Task: estimate the GGA-PBEsol result for Al6 Ga1 P6 Sb1 [R3m].
Answer: average volume per atom 21.5 Å³/atom

Task: estimate the HSE result for Hf2Fe2Si2C [C2/m].
Answer: maximum absolute local magnetic moment on Fe (atomic-sphere integration) 1.61 Bohr magnetons

Q: What does GGA-PBEsol give for a (110)-oriented Fe1 N1 Zr3 surface [Cmcm] (12.5-Å-thick slab)?
A: The surface energy γ is 2.12 J/m².

Q: What does r²SCAN+rVV10 give for F2 Mn1 S6 [C2/m]?
A: The calculated bandgap in the monolayer limit is 1.64 eV and the calculated minimum direct band gap of the monolayer is 1.65 eV.

Task: estimate the r²SCAN result for Mn1 Ru3 Ti4 [P4/mmm].
Answer: D<sub>calc</sub> 7.94 g/cm3

Task: estimate the r²SCAN result for a (101)-oriented α-ZnP<sub>2</sub> surface [P4<sub>3</sub>2<sub>1</sub>2] (ZnP termination above P).
Answer: displacement of surface zinc atoms away from the middle of the slab -0.63 Å and displacement of surface phosphorus atoms away from the middle of the slab 0.01 Å

Q: What does r²SCAN give for Ac1 Al1 O6 Pu1 [P312]?
A: The local magnetic moment on Pu is 2.07 Bohr magnetons and the local magnetic moment on O is -0.07 Bohr magnetons.

Task: estimate the the Bethe-Salpeter equation (on r²SCAN's bands) result for Sr2TaN3 [C2/c].
Answer: lowest singlet exciton binding energy from the Bethe–Salpeter equation 0.436 eV, E(S<sub>1</sub>) − E(T<sub>1</sub>) 53.0 meV, oscillator strength of the first bright exciton along its strongest polarization direction 3.8 per nm³, total oscillator strength of the lowest bright exciton 1.28 per nm³, splitting between the lowest singlet and the first non-dark singlet 62 meV and splitting between the lowest singlet exciton and the first bright exciton 62 meV

Task: estimate the r²SCAN result for SrRh2Zn2 [I4/mmm].
Answer: real permittivity ε′ at 633 nm -1.3 and imaginary dielectric function ε<sub>2</sub>(633 nm) 24

Task: estimate the HSE result for As1 Cl3 Hg3 [Pm].
Answer: calculated minimum direct band gap 1.180 eV and m<sub>h</sub>* (harmonic average over directions) 0.191 m₀

Task: estimate the r²SCAN result for Fe4 Ru1 W1 [F-43m].
Answer: μ_0M_s 1.54 T and spin polarization ratio at the Fermi level -51 %

Task: estimate the r²SCAN result for Ag3 Mg4 Rh1 [P4/mmm].
Answer: density of states at the Fermi level 0.28 per eV per atom

Q: What does r²SCAN give for a (10-12)-oriented Mo2 O8 Sc1 Tl1 surface [P-3m1] (O termination above O, from the bulk band edges)?
A: The surface ionization potential is 8.05 eV.

Task: estimate the r²SCAN result for Cs1 F8 Sc1 Sn2 [P-1].
Answer: ΔE(VB1–VB2) 1.13 eV

Task: estimate the HSE result for La(SeO3)Cl [Pnma].
Answer: calculated lowest direct bandgap 6.13 eV and calculated band gap in the presence of spin-orbit coupling 6.07 eV

Q: What does r²SCAN+rVV10 with HSE06 band edges give for a film of CsPbCl<sub>3</sub>(100) on CaZrO<sub>3</sub>(010)?
A: The valence band offset E<sub>v</sub>(CsPbCl<sub>3</sub>) − E<sub>v</sub>(CaZrO<sub>3</sub>) is 2.72 eV and the conduction band offset E<sub>c</sub>(CsPbCl<sub>3</sub>) − E<sub>c</sub>(CaZrO<sub>3</sub>) is -1.36 eV.

Q: What does r²SCAN give for Ru1 Sb1 [Pnma]?
A: The electronic DOS in a window of about ±0.2 eV centered on the Fermi energy is 0.904 states/eV per atom.

Q: What does r²SCAN give for Ge1 Mn1 Y1 [Pnma]?
A: The Y RMS displacement per axis at 0 K is 0.038 Å, the Mn RMS displacement per axis at 0 K is 0.046 Å and the Ge RMS displacement per axis at 0 K is 0.041 Å.

Task: estimate the WC result for As1 Ti1 [P-6m2].
Answer: calculated energy gap 0.00 eV
As measured, As1 Ti1 (P63/mmc) has a band gap of 0 eV (metallic, no gap).

Task: estimate the Boltzmann equation in the hybrid HSE06 result for Ge3 Se2 Te1 [P3m1] (temperature: 300).
Answer: average lattice thermal conductivity at 300 K from the Boltzmann transport equation (HSE06) 2.03 W/mK, smallest principal value of the HSE06 BTE lattice thermal conductivity tensor at 300 K 1.12 W/mK, HSE06 Boltzmann-transport lattice thermal conductivity anisotropy (highest/lowest direction) at 300 K 2.24, mean relative phonon linewidth at 300 K (BTE, HSE06) 3.30 % and off-diagonal fraction κ<sub>OD</sub>/κ<sub>L</sub> at 300 K from phonon Boltzmann transport at the HSE06 level 10.23 %

Q: What does r²SCAN give for C1 Ti1 Zr1 [C2/m]?
A: The elastic stiffness C11 is 180 GPa, the elastic stiffness C12 is 59.6 GPa, the elastic stiffness C13 is 76.5 GPa, the elastic stiffness C22 is 285 GPa, the elastic stiffness C23 is 83.9 GPa and the elastic stiffness C33 is 278 GPa.

Q: What does r²SCAN give for Be4 Cd1 S2 Se3 [I-4m2]?
A: The elastic tensor component C<sub>33</sub> is 133.8 GPa, the elastic tensor component C<sub>44</sub> is 46.11 GPa, the isotropic Poisson ratio (VRH) is 0.271, the v<sub>L</sub> (polycrystal) is 5.736 km/s, the polycrystalline shear wave velocity is 3.214 km/s and the θ<sub>D</sub> from elastic constants is 406.2 K.

Task: estimate the r²SCAN+U result for O10 P2 Sr1 V2 [Fdd2].
Answer: net magnetic moment μ 0.13 μ_B/atom

Task: estimate the r²SCAN result for SrAlH4I [C2/m].
Answer: m<sub>e</sub>* (15° from c*) 0.51 m₀, electron effective mass along b 0.52 m₀ and electron effective mass at 15° from the a axis 1.6 m₀

Task: estimate the r²SCAN result for PdRuF5 [P-1].
Answer: N_4d(E<sub>F</sub>) of Pd in states/(eV·Pd atom) 0.61, N_4d(E<sub>F</sub>) of Ru in states/(eV·Ru atom) 0.64 and N_2p(E<sub>F</sub>) of F in states/(eV·F atom) 0.039

Task: estimate the r²SCAN result for hexagonal PuH3 [P63/mmc] (remark: has imaginary modes; without LO-TO splitting).
Answer: highest-frequency Γ mode without LO–TO splitting 1354 cm-1

Q: What does r²SCAN give for Al1 Rh4 Sc3 [R-3m]?
A: The average volume per atom is 15.7 Å³/atom.

Task: estimate the r²SCAN+rVV10 result for Co1 Pt1 Te4 [P2/m].
Answer: elastic stiffness C46 -10.9 GPa

Task: estimate the BEEF-vdW result for As2 Ta1 W1 [Imm2].
Answer: electronic DOS in a window of about ±0.2 eV centered on the Fermi energy 0.457 states/eV per atom

Q: What does r²SCAN give for Ag1 O2 Y1 [P6<sub>3</sub>/mmc] (temperature: 300 K)?
A: The lattice thermal conductivity along the a axis is 15 W/mK, the b-axis lattice thermal conductivity is 15 W/mK and the lattice thermal conductivity κ<sub>l</sub> in the c direction is 27 W/mK.

Task: estimate the r²SCAN result for Pt2 Ta3 V3 [R32].
Answer: plasma energy 2.61 eV, rms Fermi velocity ⟨v_F²⟩^(1/2) 2.31 ×10⁵ m/s, ρλ 18.6 ×10⁻¹⁶ Ω m², ω<sub>p</sub>,min 2.55 eV, ω<sub>p</sub>,max 2.64 eV and ρλ along the most favorable axis 18.3 ×10⁻¹⁶ Ω m²

Task: estimate the r²SCAN result for a (021)-oriented post-perovskite MgGeO<sub>3</sub> surface (half a plane of Ge termination above O).
Answer: displacement of surface germanium atoms away from the middle of the slab -0.64 Å